DFT results

Compound	Symmetry	Case	Theory	Remark	Result	lab value
Sr4InSnN2	#38	-	r2SCAN+rVV10	-	energy above hull 53 meV/atom; cohesive energy 3.66 eV/atom; states at Fermi level 0.27 per eV per atom; unenhanced Sommerfeld coefficient 5.12 mJ/(mol K²); density 5.02 g/cm³; formation energy with spin-orbit coupling -0.729 eV/atom	-
(110)-oriented FeAuSb4 surface	#10	6.3 Å film	PBEsol+DMFT	-	electronic heat capacity coefficient γ 9.318 mJ/(mol K²)	-
Sc2HfCu	#123	-	DFT-r2SCAN	-	energy above hull 75 meV/atom; cohesive energy 4.66 eV/atom; states at Fermi level 1.00 per eV per atom; unenhanced Sommerfeld coefficient 9.48 mJ/(mol K²); density 6.86 g/cm³; formation energy with spin-orbit coupling -0.083 eV/atom	-
SrAu5In2	Immm	-	DFT-r2SCAN	-	energy above hull 47 meV/atom; cohesive energy 3.39 eV/atom; states at Fermi level 0.30 per eV per atom; unenhanced Sommerfeld coefficient 5.60 mJ/(mol K²); density 11.93 g/cm³; formation energy with spin-orbit coupling -0.426 eV/atom	-
rock-salt ScN	-	-	DFT-PBEsol	-	mean linear thermal expansion coefficient at 300 K 7.682 10⁻⁶/K; mean Grüneisen parameter at 300 K 1.767; heat capacity at constant pressure at 300 K 38.10 J/(mol K); entropy at 298.15 K 29.66 J/(mol K)	linear thermal expansion coefficient 8.1 10⁻⁶/K (Debye-Scherrer X-ray diffraction), heat capacity 37.1 J/(mol K) (298.15 K), standard entropy 30 J/(mol K)
PdIn4Ga	#141	-	DFT-r2SCAN	-	energy above hull 0.0 meV/atom; cohesive energy 3.02 eV/atom; states at Fermi level 0.35 per eV per atom; unenhanced Sommerfeld coefficient 4.92 mJ/(mol K²); density 7.61 g/cm³	-
CuSn with 3 of 10 Sn atoms replaced by Al	-	-	DFT-r2SCAN	it fails the test of stability	volume change on forming from the elements -1.71 %; heat of formation -0.0404 eV/atom; energy above competing phases 0.088 eV/atom	-
MgZrPd2Zn2	#164	-	DFT-r2SCAN	-	energy above hull 97 meV/atom; cohesive energy 3.58 eV/atom; states at Fermi level 0.65 per eV per atom; unenhanced Sommerfeld coefficient 9.24 mJ/(mol K²); density 7.67 g/cm³	-
Sc3Ru3BP2	#189	-	PBEsol+DMFT	-	electronic heat capacity coefficient γ 4.104 mJ/(mol K²)	-
Ni7AlSb2P2	#139	-	DFT-r2SCAN	-	energy above hull 89 meV/atom; cohesive energy 4.37 eV/atom; states at Fermi level 0.27 per eV per atom; unenhanced Sommerfeld coefficient 7.7 mJ/(mol K²); density 7.13 g/cm³; formation energy with spin-orbit coupling -0.369 eV/atom	-
GdThTe4	#44	-	r2SCAN+rVV10	-	energy above hull 0.0 meV/atom; cohesive energy 4.89 eV/atom; states at Fermi level 0.18 per eV per atom; unenhanced Sommerfeld coefficient 2.52 mJ/(mol K²); density 7.87 g/cm³; formation energy with spin-orbit coupling -1.440 eV/atom	-
NaAu2Ga4	#62	-	DFT-r2SCAN	-	energy above hull 0.0 meV/atom; cohesive energy 3.03 eV/atom; states at Fermi level 0.24 per eV per atom; unenhanced Sommerfeld coefficient 3.99 mJ/(mol K²); density 8.66 g/cm³; formation energy with spin-orbit coupling -0.293 eV/atom	-
SrMgZn2Al2	#164	-	DFT-r2SCAN	-	energy above hull 62 meV/atom; cohesive energy 2.48 eV/atom; states at Fermi level 0.35 per eV per atom; unenhanced Sommerfeld coefficient 4.92 mJ/(mol K²); density 3.85 g/cm³	-
ScNi2Ge	#63	-	DFT-r2SCAN	-	energy above hull 67 meV/atom; cohesive energy 4.90 eV/atom; states at Fermi level 0.43 per eV per atom; unenhanced Sommerfeld coefficient 4.08 mJ/(mol K²); density 6.91 g/cm³	-
CdTi3N2	#194	-	r2SCAN, quasi-harmonic to first order, at constant pressure, with the electrons' part, if any	-	heat capacity at constant pressure at 300 K by r2SCAN 122.4 J/(mol K)	-
Li3Sc3GeSe8	#166	-	DFT-r2SCAN	-	energy above hull 62 meV/atom; cohesive energy 4.19 eV/atom; states at Fermi level 0.06 per eV per atom; unenhanced Sommerfeld coefficient 2.1 mJ/(mol K²); density 4.39 g/cm³	-
Ag6Au2Al	C2/m	-	DFT-r2SCAN	-	energy above hull 55 meV/atom; cohesive energy 3.14 eV/atom; states at Fermi level 0.26 per eV per atom; unenhanced Sommerfeld coefficient 5.58 mJ/(mol K²); density 11.45 g/cm³; formation energy with spin-orbit coupling -0.070 eV/atom	-
Lu2Ta3N4	#194	-	r2SCAN, harmonic	-	vibrational entropy at 298 K by r2SCAN 208.8 J/(mol K); highest phonon at Γ without the LO shift by r2SCAN 652 cm⁻¹; most imaginary phonon (negative, or 0 if there is none) by r2SCAN 0 cm⁻¹; lowest optical phonon at Γ (negative if imaginary) by r2SCAN 16 cm⁻¹; mean phonon frequency by r2SCAN 312 cm⁻¹; zero-point energy by r2SCAN 58.0 meV per atom	-
Ir5Rh4	I4/mmm	(001) surface, 3.8 Å film	PBEsol+DMFT	-	electronic heat capacity coefficient γ 38.088 mJ/(mol K²)	-
RhPd3	#12	-	PBEsol+DMFT	-	electronic heat capacity coefficient γ 24.912 mJ/(mol K²)	-
NbCo2	#194	-1.5% uniaxial strain along [0001]	PBEsol+DMFT	-	electronic heat capacity coefficient γ 16.683 mJ/(mol K²)	unstrained NbCo2 (MgCu2 type, Fd-3m): Sommerfeld coefficient 18.9 mJ/(mol K²)
Pt12Co2Ni	#87	-	PBEsol+DMFT	-	electronic heat capacity coefficient γ 149.32 mJ/(mol K²)	-
Nb6VGa	#200	-	DFT-r2SCAN	-	energy above hull 12 meV/atom; cohesive energy 5.90 eV/atom; states at Fermi level 0.83 per eV per atom; unenhanced Sommerfeld coefficient 15.60 mJ/(mol K²); density 8.17 g/cm³	-
ZrMnGe2	#55	-	DFT-r2SCAN	-	energy above hull 0.0 meV/atom; cohesive energy 4.71 eV/atom; states at Fermi level 0.43 per eV per atom; unenhanced Sommerfeld coefficient 4.08 mJ/(mol K²); density 7.35 g/cm³	-
Y2Sc5Zr	Pbam	-	DFT-r2SCAN	-	energy above hull 111 meV/atom; cohesive energy 4.15 eV/atom; states at Fermi level 1.29 per eV per atom; unenhanced Sommerfeld coefficient 24.24 mJ/(mol K²); density 3.84 g/cm³	-
BaS	#194	-	PET-OMAD-S (machine-learned potential)	-	entropy at 298.15 K 79.82 J/(mol K)	BaS (Fm-3m): standard entropy 78.2 J/(mol K) (298.15 K, evaluated compilation)
NbIrZn	#189	-	PBEsol+DMFT	-	electronic heat capacity coefficient γ 6.453 mJ/(mol K²)	-
Pt2Ag3Au	#164	-	DFT-r2SCAN	-	energy above hull 14 meV/atom; cohesive energy 3.96 eV/atom; states at Fermi level 0.35 per eV per atom; unenhanced Sommerfeld coefficient 4.92 mJ/(mol K²); density 15.37 g/cm³; formation energy with spin-orbit coupling -0.059 eV/atom	-
Ta0.5Ti0.32Bi0.18O2.16 glass	-	-	r2SCAN+rVV10	a learned potential made the glass	vibrational entropy at 300 K 2.49 k_B per atom; zero-point energy 69.2 meV/atom	-
FeCo3Ga2	#164	-	DFT-r2SCAN	-	energy above hull 8 meV/atom; cohesive energy 4.31 eV/atom; states at Fermi level 0.25 per eV per atom; unenhanced Sommerfeld coefficient 3.60 mJ/(mol K²); density 8.91 g/cm³	-
Na3BO3	P21/c	-	DFT-r2SCAN	-	isochoric heat capacity (50 K) 20.3 J/(mol K); isochoric heat capacity (100 K) 63.0 J/(mol K); isochoric heat capacity (200 K) 107.8 J/(mol K); isochoric heat capacity (298 K) 128.8 J/(mol K); isochoric heat capacity (600 K) 156.1 J/(mol K); isochoric heat capacity (1000 K) 166.6 J/(mol K)	-
La6NiGe2	P-62m	-	DFT-r2SCAN	-	energy above hull 34 meV/atom; cohesive energy 4.55 eV/atom; states at Fermi level 1.12 per eV per atom; unenhanced Sommerfeld coefficient 23.67 mJ/(mol K²); density 6.78 g/cm³	-